Simulation summary

PBE+D3(BJ) run on Nb3MoS8 [R3m], sheet, 2 layers finished: energy of cleavage = 0.60 J/m2
GGA-PBEsol run on GaBP2 [No. 156] finished: polycrystalline shear modulus in the Voigt-Reuss-Hill approximation = 81.76 GPa, isotropic Young's modulus in the Voigt–Reuss–Hill (VRH) scheme = 197.1 GPa, C11 = 218.0 GPa, C12 = 51.93 GPa, C13 = 40.64 GPa
PBEsol with the coupling to phonons run on Zr4CuGe [I422] finished: Sommerfeld coefficient = 27.73 mJ/(mol K²)
GGA-PBEsol run on Sc2GaO3(BO3) [No. 12] finished: total magnetic moment per atom = 0.00 μB/atom
GFN1-xTB (tight binding) run on wurtzite GaN [P63mc], -2.25% biaxial strain in the (0001) plane finished: volume per atom = 12.5 Å³/atom; vs experiment: unstrained GaN (P63mc): volume = 11.52 Å³/atom (diffraction)
r2SCAN+rVV10 run on phosphoric anhydride (P2O5) [No. 43] finished: static dielectric constant = 4.8
r2SCAN+U+rVV10 run on NiCl3 [P-1] finished: volumetric mass density = 3.28 g/cm^3, E_compound − E_competing phases = 146 meV per atom
r²SCAN run on LaTeCl [No. 129] finished: high-frequency dielectric constant ε∞ (r2SCAN) = 7.50
LDA run on HgSnSe2 [No. 166] finished: lowest zone-centre optic mode frequency (negative when imaginary) = 74.33 cm-1
GGA-PBEsol run on LiScO2 [I41/amd] finished: lowest zone-centre optic mode frequency (negative when imaginary) = 147.8 cm-1
GGA-PBEsol run on copper (Cu) [No. 225], external pressure of 4 GPa finished: intrinsic resistivity at 300 K = 1.6 micro-ohm cm; vs experiment: Cu (fcc, Fm-3m) at ambient pressure: resistivity = 1.67 μΩ cm (293 K)
GGA-PBE run on rock-salt CdTe [Fm-3m] finished: average DOS within approximately ±0.2 eV of the Fermi level = 0.427 states/eV per atom, Fermi-surface average of vF = 5.171 10⁵ m/s
r2SCAN+rVV10 run on half-Heusler GdPtBi finished: maximum local moment m_max = 7.05 μ_B, saturation magnetization = 0.00 T, spin polarization ratio at the Fermi energy (absolute value) = 0.0 %, energy change from FM to the most stable non-FM ordering = -8 meV per magnetic atom; vs experiment: ordered moment = 7.6 μB (half-Heusler (MgAgAs type), for Gd, 0 K, neutron powder diffraction), saturation moment per atom = 2.167 μB (single crystal, in a saturating field, 1.4 K, high-field magnetisation)
r²SCAN run on sodium tellurate(IV) (Na2TeO3) [No. 9] finished: max. k_t² = 16.2 %, maximum longitudinal piezoelectric coefficient d33 = 15.2 pC/N, maximum longitudinal piezoelectric stress coefficient = 0.93 C/m², max. clamped-film piezoelectric constant e31,f = 0.55 C/m², g33,max = 206.2 mV m/N, (e31,f²/ε)_max = 4.1 GPa
r2SCAN+rVV10 run on YNi2Si2 [No. 139] finished: volumetric mass density = 5.94 g/cm^3, cohesive energy of the solid = 5.64 eV per atom, electronic DOS g(EF) = 0.584 per eV per atom
r2SCAN with spin-orbit coupling run on RbBiTe2 [R-3m] finished: spin splitting at the top of the valence band with the r2SCAN meta-GGA = 0.000 meV, r2SCAN Rashba coefficient αR at the valence band maximum = 0.00 eV Å, r2SCAN spin splitting at the conduction band minimum = 0.000 meV, r2SCAN Rashba coefficient αR at the CBM = 0.00 eV Å, valley splitting Δv of the valence band edge at the r²SCAN level = 0.000 meV
r²SCAN run on CeFeGe3 [No. 107] finished: total magnetic moment per atom = 0.02 μB/atom
HSE run on KSr2Cl5 [No. 140] finished: calculated energy band gap = 6.65 eV
LDA run on ZrGeSb [No. 129] finished: average DOS within approximately ±0.2 eV of the Fermi level = 0.328 states/eV per atom
GGA-PBE run on ordered AlP0.5As0.5 [No. 115], (001) plane strained biaxially by +2% (remark: doubtful) finished: conduction-band effective mass = 0.29 m_0
r2SCANh run on PbCdMo2O8 [No. 82] finished: calculated smallest direct gap = 3.92 eV, volumetric mass density = 6.51 g/cm^3, E_compound − E_competing phases = 20 meV per atom
LDA run on elemental barium (Ba) [No. 229], external pressure of 6 GPa (remark: doubtful) finished: Fermi-surface average of vF = 4.977 10⁵ m/s
HSE run on CaCu2O2 [I41/amd] finished: calculated smallest direct gap = 2.75 eV
PET-OMAD-S (machine-learned potential) run on ordered Zr0.5Ti0.5N [No. 166] finished: polycrystalline shear modulus in the Voigt-Reuss-Hill approximation = 135.4 GPa, isotropic Young's modulus in the Voigt–Reuss–Hill (VRH) scheme = 342.4 GPa, C11 = 411.9 GPa, C12 = 135.0 GPa, C13 = 181.4 GPa, C33 = 362.8 GPa
GGA-PBEsol run on scheelite calcium wolframate finished: volumetric mass density = 6.23 g/cm^3; vs experiment: density = 6060 kg/m³
r2SCAN+rVV10 run on Zr3Te3SeS [No. 166] finished: volumetric mass density = 6.11 g/cm^3, E_compound − E_competing phases = 31 meV per atom, cohesive energy of the solid = 5.24 eV per atom, electronic DOS g(EF) = 0.24 per eV per atom
r²SCAN run on LiBaVO4 [No. 9] finished: total magnetic moment per atom = 0.00 μB/atom
r²SCAN run on cobalt phosphosulphide (CoPS) [No. 31] finished: E_compound − E_competing phases = -97 meV per atom
r2SCAN+rVV10 run on Hg4ZrCl5 [No. 38], wavelength: 633, thickness: 10 finished: color coordinate b* = 3, CIE 1976 a,b chroma = 3, fraction of incident solar radiation absorbed by a flat surface = 64 %, daylight transmittance at a film thickness of 10 nm = 83 %, bandwidth of hyperbolic dispersion = 0.97 eV, difference in reflectivity between polarization directions at a wavelength of 633 nm = 60 points
HSEsol run on CsAlTeS [No. 46] finished: calculated energy band gap = 3.43 eV
r²SCAN run on Ba2BiIrO6 [No. 148] finished: maximum local moment m_max = 0.85 μ_B, saturation magnetization = 0.00 T, energy change from FM to the most stable non-FM ordering = -3 meV per magnetic atom
SevenNet-0 (machine-learned potential) run on NaNCO [No. 160] finished: volume per atom = 14.7 Å³/atom; vs experiment: volume = 13.93 Å³/atom (diffraction)